FeNi5Cu2 [I4/mmm] by DFT-r2SCAN (remark: metallic, and in good metals electrons carry most of the heat) => K/G 2.24, longitudinal speed of sound 5.91 km s⁻¹, transverse sound velocity 3.13 km s⁻¹, average sound speed v_avg 3.50 km s⁻¹, Debye temp. 470 K, minimum phonon thermal conductivity 1.4 W m-1 K-1
HfSSe [Cm], sheet, 2 layers by rVV10 => surface electron affinity χ 5.16 eV
Ca2OPo [P4/nmm] by DFT-PBEsol => lowest zone-center optical phonon frequency (negative if imaginary) 45.61 cm^-1, mean electronic dielectric constant ε∞ 6.629, isotropically averaged refractive index n(λ → ∞) 2.575, linear birefringence (e-ray index minus o-ray index) -0.194
Ag2Pd(SO4)2 [P-1] by DFT-r2SCAN => stiffness coefficient c11 88.3 GPa, stiffness coefficient c12 40.9 GPa, stiffness coefficient c13 39.6 GPa, stiffness coefficient c22 68.3 GPa, stiffness coefficient c23 44.0 GPa, stiffness coefficient c33 62.0 GPa
Zr3Ga2Ge3Te [Pmmn], (001) surface by DFT-r2SCAN => electron work function 4.73 eV
barium molybdate (BaMoO4) [C2/m] by DFT-r2SCAN => conduction-band effective mass 10° off the bc-plane normal 7.1 m0, effective mass of electrons at an angle of 10° to the crystallographic c axis 19 m0, effective mass of electrons along the crystallographic b axis 19 m0
SrMg4Ga2 [Cmmm], (001) surface, ending in half a plane of SrMg2 over Mg2Ga2 by DFT-r2SCAN => electron work function 2.92 eV
NiCu2Sn4 [C2/m], -1% uniaxial strain along [001] by DFT-PBEsol => V/N 18.5 Å3/atom
SrAu2F8 [Pnnm] by r2SCAN+SOC => bandgap (r2SCAN, SOC included) 2.85 eV
La4InGa2 [R-3m] by DFT-r2SCAN => bare Drude plasma energy 2.55 eV, lowest principal unscreened plasma frequency 2.44 eV, energy of the lowest-lying plasmon 11.51 eV, plasmonic figure of merit −ε′/ε″ at 633 nm 0.07, solar absorptivity of the opaque material 41 %, luminous transmittance of a 10 nm thick film 22 %
Ge2SeS [P21/m], F on S's site by r2SCAN+rVV10 with HSE06 band edges (remark: further charges may be stable) => (+1/-1) thermodynamic transition level above the valence band edge 0.88 eV, (+1/-1) thermodynamic transition level below the conduction band edge 0.66 eV
Mg4SiS6 [Cc], neutral sulfur vacancy (VS), S-rich chemical potentials by DFT-r2SCAN => ΔEf 2.87 eV
ilmenite-type magnesium metagermanate, germanium interstitial (Ge_{i}), growth conditions giving the lowest defect formation energy by r2SCAN with HSE06 band edges (remark: further charges may be stable) => formation energy ΔEf with the Fermi level at the center of the bandgap 4.22 eV
xenotime holmium phosphate by PET-OMat, Reuss's bound at 300 K, on a structure that the potential relaxed and DFT didn't => bulk modulus B 130 GPa [measured: bulk modulus = 152 GPa (zircon, single crystal, 300 K, high-pressure single-crystal XRD)]
Mn6Fe3CoNi2 [Cm] by MACE-MPA-0 (machine-learned potential) => isotropic aggregate VS 3.364 km s⁻¹, Debye temperature (elastic) 503.5 K
CoFeS2 [Aem2] by r2SCAN+rVV10 => minimum Co–S interatomic distance 2.25 Å, minimum Fe–S interatomic distance 2.27 Å